Formula; Space group; Case; Functional; Remark; Result; lab value
CuAu-ordered Ga2AsP; P-4m2; -; DFT-PBEsol; -; "hole eff. mass (directional harmonic avg.) 0.142 m_e; Voigt–Reuss–Hill shear modulus 48.09 GPa; Young's modulus (Voigt–Reuss–Hill average) 119.4 GPa; frequency of the highest optical mode at Γ in the computed cell 343.5 1/cm; enthalpy of mixing ΔH_mix from the F-43m end members GaAs and GaP 8.334 meV atom⁻¹; ν_VRH 0.241"; -
ordered Ge2.5Si0.5N4; F-43m; -; DFT-r2SCAN; -; hole eff. mass (directional harmonic avg.) 0.692 m_e; -
TiSnS4; I-4; on the lattice of ZrSnS4; GLLB-SC; -; hole eff. mass (directional harmonic avg.) 1.150 m_e; -
Ca3NSb; Pm-3m; -2% biaxial strain in the (111) plane; PBE+D4; doubtful: the gap is so narrow that the bands may be inverted; hole eff. mass (directional harmonic avg.) 0.124 m_e; -
MgCdGe2O6; R3; -; SCAN; -; hole eff. mass (directional harmonic avg.) 2.116 m_e; -
Li2NbSbO6; R3; lattice parameters set to Li2NbBiO6 values; DFT-PBE; -; hole eff. mass (directional harmonic avg.) 3.294 m_e; -
Ga2S3; R-3c; -; DFT-PBEsol; -; "hole eff. mass (directional harmonic avg.) 0.552 m_e; Voigt–Reuss–Hill shear modulus 31.47 GPa; Young's modulus (Voigt–Reuss–Hill average) 84.97 GPa; single-crystal elastic constant C11 154.6 GPa; single-crystal elastic constant C12 84.03 GPa"; -
SrPbZrTiO6; Pmm2; -3% axial strain in the [001] direction; SCAN; -; hole eff. mass (directional harmonic avg.) 0.592 m_e; -
CdHgZnTe3; Imm2; -; GLLB-SC; -; hole eff. mass (directional harmonic avg.) 0.091 m_e; -
BaCd2P2; P-3m1; +0.8% equibiaxial strain in (0001); DFT-PBEsol; -; hole eff. mass (directional harmonic avg.) 0.134 m_e; -
CaZn3O4; P-43m; -; MS2; -; hole eff. mass (directional harmonic avg.) 0.851 m_e; -
BeH2; P3121; -; DFT-PBEsol; doubtful; "hole eff. mass (directional harmonic avg.) 7.845 m_e; ν_VRH 0.176"; -
Cs5AgS3; P-62m; -; PBEsol+D3; -; hole eff. mass (directional harmonic avg.) 1.759 m_e; -
As4Se4BrClI2; -; two-dimensional structure, uniaxially strained by +1.5% along a shortest lattice vector; DFT-PBE; -; hole eff. mass (directional harmonic avg.) 1.099 m_e; -
ordered ZnS0.5Te0.5; R3m; -1% axial strain in the [0001] direction; DFT (LDA); -; "hole eff. mass (directional harmonic avg.) 0.198 m_e; elastic strain energy 0.707 meV atom⁻¹; uniaxial stress (tension positive) -0.972 GPa"; -
ZrPtGe; F-43m; -; DFT-PBE; -; hole eff. mass (directional harmonic avg.) 0.375 m_e; -
hexagonal Li3Sb; P63/mmc; -; BLYP+D3(BJ); -; hole eff. mass (directional harmonic avg.) 0.510 m_e; -
calcite-type ZnCO3; -; -; DFT-PBEsol; -; hole eff. mass (directional harmonic avg.) 1.658 m_e; -
zinc-blende BeSe; F-43m; -; GLLB-SC; -; hole eff. mass (directional harmonic avg.) 0.384 m_e; -
SnPbBr4; P2/m; strained +5.4% in shear between [010] and [001]; DFT (LDA); doubtful; hole eff. mass (directional harmonic avg.) 0.901 m_e; -
WMoS3Te; Pm; -; r2SCAN+rVV10; -; hole eff. mass (directional harmonic avg.) 0.888 m_e; -
ZnGeN2; R-3m; -; DFT (LDA); -; hole eff. mass (directional harmonic avg.) 0.627 m_e; -
BaMg2BiAs; C2/m; -; optB88-vdW; -; hole eff. mass (directional harmonic avg.) 0.144 m_e; -
chalcopyrite CuGaS2; I-42d; -; DFT-PBEsol; -; hole eff. mass (directional harmonic avg.) 0.281 m_e; hole mass = 0.69 m_e (single crystal, Hall-effect analysis)
ordered CaTe0.25S0.75; Pm-3m; -; DFT-PBEsol; -; "hole eff. mass (directional harmonic avg.) 0.385 m_e; Voigt–Reuss–Hill shear modulus 35.60 GPa; Young's modulus (Voigt–Reuss–Hill average) 87.46 GPa; frequency of the highest optical mode at Γ in the computed cell 276.3 1/cm; enthalpy of mixing ΔH_mix from the Fm-3m end members CaS and CaTe 96.36 meV atom⁻¹; ν_VRH 0.228"; -
Y2AlInN4; R3m; -; LAK; -; hole eff. mass (directional harmonic avg.) 0.696 m_e; -
ordered Sn0.25Si0.75O2; C2/m; -2% equibiaxial strain in (010); DFT-r2SCAN; -; "hole eff. mass (directional harmonic avg.) 1.286 m_e; elastic strain energy 12.04 meV atom⁻¹; average of the two in-plane principal stresses (tension taken as positive) -10.93 GPa"; -
LaOF; R-3m; on the lattice of YOF; DFT-PBEsol; -; hole eff. mass (directional harmonic avg.) 2.014 m_e; -
ZnGa2Se4; I-4; lattice parameters set to ZnGa2S4 values; DFT-PBEsol; -; hole eff. mass (directional harmonic avg.) 0.227 m_e; -
rock-salt BaTe; Fm-3m; -; DFT (LDA); -; hole eff. mass (directional harmonic avg.) 0.353 m_e; -